cubic SrVO3, double counting: following, bands: pbesol, kelvin: 600
functional: PBEsol+DMFT at 600 K, paramagnetic
DMFT-calculated electronic gap of the paramagnet: 0.0 eV
DMFT mass enhancement 1/Z: 1.65
coefficient of the T-linear electronic heat capacity per formula unit in DMFT: 7.8 mJ/(mol K²)
maximum persistent local magnetic moment along one axis in the paramagnetic state (DMFT): 0.39 Bohr magnetons
maximum DMFT instantaneous local moment √⟨m_z²⟩: 1.58 Bohr magnetons
measured: SrVO3 (Pm-3m): Sommerfeld coefficient = 8.2 mJ/(mol K²) (from about 0.5 to 20 K, by heat-pulse calorimetry, on a polycrystal)